Computed values

Al4CO4 (space group Cmc21, orthorhombic), Br(C), 1 of 6 replaced; rev-vdW-DF2; calculated largest energy gap near the Fermi level: 1.764 eV; calculated E_gap (HOMO-LUMO): 0.883 eV
AuNpRbS3 (space group Cmcm, orthorhombic); r²SCAN+rVV10; rubidium electric field gradient (V_zz): 2.81 ×10²¹ V/m²; EFG asymmetry (Rb): 0.60; abs(C_Q) for Rb: 9.06 MHz; highest-frequency Rb NQR line: 4.79 MHz
Zn2Ti3O8 (space group P63mc); HSE06; ε_∞: 4.67; index of refraction (n): 2.16; Δn: 0.335; reflectance R (hν < E_g): 0.135; electronic polarisability: 18.6 Å³ per formula unit
MnFeCuGe2 (space group Pmma); r²SCAN; manganese electric field gradient (V_zz): 5.80 ×10²¹ V/m²; EFG asymmetry (Mn): 0.82; abs(C_Q) for Mn: 46.2 MHz; highest-frequency Mn NQR line: 12.6 MHz; iron electric field gradient (V_zz): 4.08 ×10²¹ V/m²; EFG asymmetry (Fe): 0.61
KNdS2 (space group R-3m, rhombohedral), H(i), defect formation energy minimized over growth conditions; r²SCAN+rVV10 with HSE06 band edges; defect formation energy E^f for a mid-gap Fermi level: 1.44 eV
Mn3Ni2O24P6V (space group P1, triclinic); r²SCAN+U; V magnetic moment: -0.81 Bohr magnetons
C3In2N6 (space group R-3c, rhombohedral); r²SCAN; phonon frequency ω of the mode with the highest Raman intensity: 178 cm⁻¹; % of total integrated Raman intensity in the dominant peak: 21; absolute Raman efficiency of the dominant peak: 120 ×10⁻⁹ per cm per sr; spectrally integrated Raman efficiency (all bands): 600 ×10⁻⁹ per cm per sr; Tr(ε_∞)/3: 3.82
Au7Mg (space group I4/mmm, tetragonal); r²SCAN; shear modulus μ: 29.0 GPa; elastic modulus: 81.3 GPa; negative ratio of transverse to axial strain: 0.40; mass density: 16.7 g/cc; incompressibility K: 141 GPa; universal elastic anisotropy (A_U): 0.44
Cu2ZnSnSe4(001) with a CoGe(001) overlayer; r²SCAN+rVV10; minimum interfacial distance: 2.32 Å
C2H7AgN6O (space group P21/c, monoclinic); r²SCAN+rVV10; atomic volume: 9 Å³/atom; vs experimental value: volume = 9.47 Å³/atom (296 K, diffraction)
C2SeSn4Te (space group P-6m2, hexagonal); r²SCAN; density of states within about 0.2 eV of the Fermi energy: 0.379 states/eV per atom
SSe2TeY4 (space group P2/m, monoclinic); HSE06; calculated VBM–CBM gap: 0.0 eV
BaPd5As2 (space group I4/mmm); r²SCAN; calculated VBM–CBM gap: 0.0 eV
Co2F6K (space group C2/m, monoclinic); r²SCAN+U; calculated E_g^dir: 0.16 eV
In3Na4O8Tl (space group R-3m, rhombohedral); r²SCAN; conduction-band effective mass: 0.31 m_e
CoCrMnSi (space group F-43m, cubic); PBEsol (remark: doubtful); lowest ω_opt(Γ) (< 0 if imaginary): 254.0 cm⁻¹